First-principles data

Ni5SbP [P4/mmm]
functional: r2SCAN
N(EF): 0.73 per eV per atom

MoZnRbF6 [Imma]
functional: r2SCAN+U
mean Rb Bader volume: 29.6 Å^3
mean Zn Bader volume: 8.4 Å^3
mean Mo Bader volume: 13.0 Å^3
mean F Bader volume: 15.4 Å^3

Ga4Ru2NiY [R-3m]
functional: r2SCAN
reflectance at 450 nm: 55 %
reflectance at 550 nm: 54 %
reflectance at 633 nm: 56 %
reflectance at 650 nm: 57 %

TbN [Fm-3m]
functional: r2SCAN+rVV10
bulk elastic modulus: 175 GPa
lab value: bulk modulus 176 GPa (high-pressure X-ray powder diffraction to 43 GPa)